Computed values

Task: estimate the DFT-r2SCAN result for PdPt₃Al₈ (Pm-3m).
Answer: coefficient of linear expansion at 300 K averaged over the three principal axes 8.298 ppm/K, mode-averaged Grüneisen parameter at T = 300 K 1.540, C_p at 300 K 278.6 J/(mol K) and absolute entropy at 298.15 K 347.2 J/(mol K)

Q: What does PBEsol+DMFT give for Heusler TaCo₂Ga (-3.6% biaxial strain in the (001) plane, other dimensions held)?
A: The Sommerfeld constant is 20.644 mJ/(mol K²).

Experiment gives AlTaO4 (C2/m) a heat capacity of 97.08 J/(mol K) (polycrystal, 273 K, DSC).
Task: estimate the r2SCAN, quasi-harmonic to first order, at constant pressure, with the electrons' part, if any result for AlTaO₄ (I4₁md).
Answer: C_p(300 K) from r2SCAN 106.8 J/(mol K)

Task: estimate the DFT-r2SCAN result for Mg4PtBi (C2/c).
Answer: formation energy relative to the convex hull 78 meV atom⁻¹, crystal binding energy relative to isolated atoms 2.92 eV atom⁻¹, density of states at the Fermi energy 0.33 per eV per atom, γ_band 4.62 mJ/(mol K²), ρ 6.01 g/cm^3 and E_form (SOC) -0.430 eV atom⁻¹

Q: What does r2SCAN+rVV10 give for Ba₂ZnSbS₅ (Cmc2₁)?
A: The formation energy relative to the convex hull is 85 meV atom⁻¹, the crystal binding energy relative to isolated atoms is 4.08 eV atom⁻¹, the density of states at the Fermi energy is 0.31 per eV per atom, the γ_band is 6.48 mJ/(mol K²), the ρ is 4.53 g/cm^3 and the E_form (SOC) is -1.380 eV atom⁻¹.

Task: estimate the DFT-r2SCAN result for LaPt₃Sn (P4mm).
Answer: formation energy relative to the convex hull 45 meV atom⁻¹, crystal binding energy relative to isolated atoms 5.77 eV atom⁻¹, density of states at the Fermi energy 0.38 per eV per atom, γ_band 4.50 mJ/(mol K²), ρ 13.06 g/cm^3 and E_form (SOC) -0.885 eV atom⁻¹

Measurements on unstrained Ti2CGe (P63/mmc) find a Sommerfeld coefficient of 4.8 mJ/(mol K²) (at low temperatures, from the heat capacity).
Q: What does PBEsol+DMFT give for Ti₂CGe MAX phase (P6₃/mmc) (+1% biaxial strain in the (10-10) plane)?
A: The Sommerfeld constant is 5.572 mJ/(mol K²).

Q: What does DFT-r2SCAN give for HfRh6Sn (P4/mmm)?
A: The formation energy relative to the convex hull is 1 meV atom⁻¹, the crystal binding energy relative to isolated atoms is 5.82 eV atom⁻¹, the density of states at the Fermi energy is 0.68 per eV per atom, the γ_band is 12.80 mJ/(mol K²), the ρ is 12.59 g/cm^3 and the E_form (SOC) is -0.531 eV atom⁻¹.

Q: What does r2SCAN, harmonic give for Ti₉O₂N₄ (P-3c1)?
A: The r2SCAN phonon entropy S_ph(298 K) is 246 J/(mol K), the ω_max(Γ) (r2SCAN, no LO-TO splitting) is 636 cm⁻¹, the r2SCAN most negative phonon frequency (0 if no imaginary modes) is 0 cm⁻¹, the minimum optical phonon frequency at q = 0 (r2SCAN, imaginary given as negative) is 111 cm⁻¹, the average phonon frequency ⟨ω⟩ calculated with r2SCAN is 366 cm⁻¹ and the zero-point vibrational energy (ZPVE) from the r2SCAN meta-GGA is 68.1 meV atom⁻¹.

Task: estimate the DFT-r2SCAN result for BaZr₄(PO₄)₆ (R-3).
Answer: lattice vibrational entropy at 50 K 60 J/(mol K), lattice vibrational entropy at 100 K 178 J/(mol K), lattice vibrational entropy at 200 K 420 J/(mol K), lattice vibrational entropy at 298 K 623 J/(mol K), lattice vibrational entropy at 600 K 1092 J/(mol K) and lattice vibrational entropy at 1000 K 1498 J/(mol K)

Task: estimate the r2SCAN+rVV10 result for a-P₁₆O₆₀Al₈Na₁₄K₂ (remark: a learned potential made the glass).
Answer: vibrational entropy S_vib at 300 K 2.19 k_B per atom and ZPE 89.4 meV atom⁻¹

Q: What does DFT-r2SCAN give for Sr3TeO6 (P21/c)?
A: The lattice vibrational entropy at 50 K is 20 J/(mol K), the lattice vibrational entropy at 100 K is 68 J/(mol K), the lattice vibrational entropy at 200 K is 160 J/(mol K), the lattice vibrational entropy at 298 K is 234 J/(mol K), the lattice vibrational entropy at 600 K is 388 J/(mol K) and the lattice vibrational entropy at 1000 K is 510 J/(mol K).

Task: estimate the DFT-r2SCAN result for YSn₂ (Cmcm).
Answer: constant-volume heat capacity (Cv, 50 K) 35.7 J/(mol K), constant-volume heat capacity (Cv, 100 K) 60.0 J/(mol K), constant-volume heat capacity (Cv, 200 K) 70.5 J/(mol K), constant-volume heat capacity (Cv, 298 K) 72.9 J/(mol K), constant-volume heat capacity (Cv, 600 K) 74.4 J/(mol K) and constant-volume heat capacity (Cv, 1000 K) 74.7 J/(mol K)

Q: What does r2SCAN+rVV10 give for CuCd₂GaSe₄ (I-42m)?
A: The constant-volume heat capacity (Cv, 50 K) is 78.4 J/(mol K), the constant-volume heat capacity (Cv, 100 K) is 140.8 J/(mol K), the constant-volume heat capacity (Cv, 200 K) is 180.8 J/(mol K), the constant-volume heat capacity (Cv, 298 K) is 190.4 J/(mol K), the constant-volume heat capacity (Cv, 600 K) is 197.6 J/(mol K) and the constant-volume heat capacity (Cv, 1000 K) is 198.4 J/(mol K).

Q: What does DFT-r2SCAN give for MgGaAlS₄ (I-4)?
A: The lattice vibrational entropy at 50 K is 14.7 J/(mol K), the lattice vibrational entropy at 100 K is 50.4 J/(mol K), the lattice vibrational entropy at 200 K is 121.8 J/(mol K), the lattice vibrational entropy at 298 K is 177.8 J/(mol K), the lattice vibrational entropy at 600 K is 290.5 J/(mol K) and the lattice vibrational entropy at 1000 K is 378.0 J/(mol K).

Q: What does DFT-r2SCAN give for Er₂Zn₁₇ (R-3m)?
A: The formation energy relative to the convex hull is 0.0 meV atom⁻¹, the density of states at the Fermi energy is 0.21 per eV per atom, the γ_band is 9.3 mJ/(mol K²) and the ρ is 8.27 g/cm^3.

Task: estimate the DFT-r2SCAN result for Ta₂Ni₃Pd₄ (C2/m).
Answer: formation energy relative to the convex hull 77 meV atom⁻¹, crystal binding energy relative to isolated atoms 5.47 eV atom⁻¹, density of states at the Fermi energy 0.55 per eV per atom, γ_band 11.70 mJ/(mol K²), ρ 12.86 g/cm^3 and E_form (SOC) -0.327 eV atom⁻¹

Q: What does r2SCAN, quasi-harmonic to first order, at constant pressure, with the electrons' part, if any give for CaPtO3 (R-3)?
A: The C_p(300 K) from r2SCAN is 96.0 J/(mol K).

Q: What does DFT-r2SCAN give for SrMg₂(AsO₄)₂ (P-1)?
A: The lattice vibrational entropy at 50 K is 16 J/(mol K), the lattice vibrational entropy at 100 K is 61 J/(mol K), the lattice vibrational entropy at 200 K is 159 J/(mol K), the lattice vibrational entropy at 298 K is 243 J/(mol K), the lattice vibrational entropy at 600 K is 432 J/(mol K) and the lattice vibrational entropy at 1000 K is 586 J/(mol K).

Task: estimate the PBEsol+DMFT result for Ti₄CoCu₈Al₃ (P4/mmm).
Answer: Sommerfeld constant 60.70 mJ/(mol K²)

Task: estimate the DFT-r2SCAN result for Cs₂LiLa(BO₃)₂ (Pbcm).
Answer: lattice vibrational entropy at 50 K 42 J/(mol K), lattice vibrational entropy at 100 K 107 J/(mol K), lattice vibrational entropy at 200 K 211 J/(mol K), lattice vibrational entropy at 298 K 289 J/(mol K), lattice vibrational entropy at 600 K 457 J/(mol K) and lattice vibrational entropy at 1000 K 598 J/(mol K)

Task: estimate the DFT-r2SCAN result for Cu₇AlSe₈ (C2).
Answer: formation energy relative to the convex hull 7 meV atom⁻¹, crystal binding energy relative to isolated atoms 3.53 eV atom⁻¹, density of states at the Fermi energy 0.69 per eV per atom, γ_band 25.9 mJ/(mol K²) and ρ 5.58 g/cm^3

Q: What does r2SCAN+rVV10 give for Ag₄Te₂SeS₅ (Amm2)?
A: The formation energy relative to the convex hull is 85 meV atom⁻¹, the crystal binding energy relative to isolated atoms is 2.98 eV atom⁻¹, the density of states at the Fermi energy is 0.23 per eV per atom, the γ_band is 6.4 mJ/(mol K²), the ρ is 5.22 g/cm^3 and the E_form (SOC) is 0.005 eV atom⁻¹.

Q: What does DFT-r2SCAN give for Zr6CON2 (R3)?
A: The formation energy relative to the convex hull is 70 meV atom⁻¹, the crystal binding energy relative to isolated atoms is 6.99 eV atom⁻¹, the density of states at the Fermi energy is 0.41 per eV per atom, the γ_band is 9.7 mJ/(mol K²) and the ρ is 6.83 g/cm^3.

Task: estimate the PBEsol+DMFT result for MoB₃ (R-3m).
Answer: Sommerfeld constant 1.180 mJ/(mol K²)

Task: estimate the DFT-r2SCAN result for YAuAl3 (Pnma).
Answer: formation energy relative to the convex hull 98 meV atom⁻¹, crystal binding energy relative to isolated atoms 4.22 eV atom⁻¹, density of states at the Fermi energy 0.28 per eV per atom, γ_band 3.30 mJ/(mol K²), ρ 6.30 g/cm^3 and E_form (SOC) -0.574 eV atom⁻¹

Task: estimate the r2SCAN+U result for MgMn₂O₄ (Imma).
Answer: constant-volume heat capacity (Cv, 50 K) 9.8 J/(mol K), constant-volume heat capacity (Cv, 100 K) 37.8 J/(mol K), constant-volume heat capacity (Cv, 200 K) 95.9 J/(mol K), constant-volume heat capacity (Cv, 298 K) 128.8 J/(mol K), constant-volume heat capacity (Cv, 600 K) 161.0 J/(mol K) and constant-volume heat capacity (Cv, 1000 K) 169.4 J/(mol K)

Task: estimate the r2SCAN+U result for V₂F₇ (C2/c).
Answer: lattice vibrational entropy at 50 K 20.7 J/(mol K), lattice vibrational entropy at 100 K 63.0 J/(mol K), lattice vibrational entropy at 200 K 144.9 J/(mol K), lattice vibrational entropy at 298 K 211.5 J/(mol K), lattice vibrational entropy at 600 K 350.1 J/(mol K) and lattice vibrational entropy at 1000 K 460.8 J/(mol K)

Q: What does PBEsol+DMFT give for Mo3C2 (R-3c)?
A: The Sommerfeld constant is 10.135 mJ/(mol K²).

Q: What does PBEsol+DMFT give for TiRhAg2 (I4/mmm) (at 4.5 GPa)?
A: The Sommerfeld constant is 4.552 mJ/(mol K²).

Task: estimate the r2SCAN+rVV10 result for Ba₃SrCa₂Te₆ (C2/m).
Answer: lattice vibrational entropy at 50 K 98 J/(mol K), lattice vibrational entropy at 100 K 246 J/(mol K), lattice vibrational entropy at 200 K 434 J/(mol K), lattice vibrational entropy at 298 K 550 J/(mol K), lattice vibrational entropy at 600 K 757 J/(mol K) and lattice vibrational entropy at 1000 K 910 J/(mol K)

Q: What does r2SCAN+rVV10 give for a-Y₁₁Hf₁₀.₆Al₉.₅La₆.₈O₆₂.₁ (remark: a learned potential made the glass)?
A: The vibrational entropy S_vib at 300 K is 2.45 k_B per atom and the ZPE is 67.4 meV atom⁻¹.